Computed values

MgP2O6 (space group C2/c) was studied in r²SCAN+rVV10, where its atomic volume equals 11.6 Å^3/atom.
Within PBEsol, ZrVC2 (space group #166) is found to have an intrinsic resistivity at 300 K of 36.5 μΩ-cm.
KBaCaPt (space group #156) was studied in r²SCAN, where its crystallographic density D_x equals 3.67 g/cm³, its energy of cohesion equals 3.16 eV/atom and its electronic density of states at the Fermi level N(E_F) equals 0.46 per eV per atom.
La2NiAuSn2 (space group P3m1) was studied in r²SCAN, where its atomic volume equals 25.3 Å^3/atom.
BaCo2Ge2 (space group #139) was studied in r²SCAN, where its crystallographic density D_x equals 6.79 g/cm³.
Within anisotropic Eliashberg theory in r²SCAN, Li2Ca3C4 (space group #139) is found to have a superconducting transition temperature from anisotropic Eliashberg theory with the r2SCAN functional of 3.7 K.
Within HSE06, rhombohedral LaGaO3 (space group R-3c) is found to have a calculated energy gap of 5.49 eV. When LaGaO3 (orthorhombic perovskite, Pnma) is measured, the band gap is 4.4 eV.
Within r²SCAN, CaWN3 (space group #12) is found to have an electron density-of-states effective mass of 1.77 mₑ, a lightest principal electron mass of 0.62 mₑ, a maximum directional electron effective mass of 8.39 mₑ, a CB to CB+1 separation ΔE at the CBM k-point of 2.02 eV, a hole density-of-states effective mass of 2.90 mₑ and an effective hole mass m_h* along the direction of smallest mass of 0.48 mₑ.
Within spline MEAM (force field), alpha-tantalum (-0.5% biaxial strain in the (001) plane) is found to have an atomic volume of 18.3 Å^3/atom. In experiments on unstrained Ta (Im-3m), the volume is 18.06 Å³/atom (diffraction).
Within an optimally tuned hybrid with spin-orbit coupling, RbLiBeF4 (space group #173) is found to have a calculated energy gap of 13.02 eV.
TiRuRhIn (space group #131) was studied in r²SCAN, where its formation energy equals -0.66 eV/atom.
Within r²SCAN, PaN2 (space group C2/m) is found to have an atomic volume of 13.5 Å^3/atom.
Ag2HgGeTe4 (space group #82) was studied in r²SCAN+rVV10, where its atomic volume equals 31.7 Å^3/atom.
Within r²SCAN+D4, mercurous tungstate (space group #15) is found to have a total magnetic moment per atom of 0.00 μB per atom.
MgGeO2 (space group #166) was studied in PBEsol (remark: without LO-TO splitting), where its top zone-centre optical mode equals 487 cm⁻¹.
Within r²SCAN+rVV10, ZnAl2SiP4 (space group #26) is found to have an E_hull (compound itself excluded from the hull) of 8 meV per atom.
LaBi3S6 (space group Pmn21) was studied in HSE06, where its calculated smallest direct band-gap energy E_g,dir equals 2.11 eV.
Within HSE06, lithium tetrafluoroaurate (space group #140) is found to have a calculated energy gap of 3.94 eV.
Ca2TiO4 (space group #138) was studied in DD-r²SCANH, where its DD-r2SCANH minimum direct gap minus fundamental gap equals 0.03 eV.
Within r²SCAN+rVV10, CrGeO4 (space group I41md) is found to have a maximum local magnetic moment of 1.77 μ_B, a magnetic polarization J of 0.42 T, a magnitude of the spin polarization at the Fermi level of 100 % and an energy gain of the FM state over the most stable alternative spin configuration of 30 meV per magnetic atom.
Te2SO7 (space group #31) was studied in r²SCAN+rVV10, where its crystallographic density D_x equals 4.65 g/cm³, its E_hull (compound itself excluded from the hull) equals -45 meV per atom and its energy of cohesion equals 4.07 eV/atom. In experiments on it, the density is 4.61 g/cm³ (calculated from X-ray cell).
Within a learned potential, which relaxed it where DFT didn't, Na2CdO2 (space group #137) is found to have a volume V from ML-potential-only geometry optimization of 14.85 Å^3/atom, an energy of formation from structural optimisation using only a machine-learning force field of -1.281 eV/atom and a MLIP E_hull (MLIP-relaxed structure) of 110 meV per atom.
Within HSE06, SrBi2O4 (space group I4/mmm) is found to have an atomic volume of 18.7 Å^3/atom.
Within PBE, CaMg3O4 (space group #221) is found to have a formation energy of -2.61 eV/atom.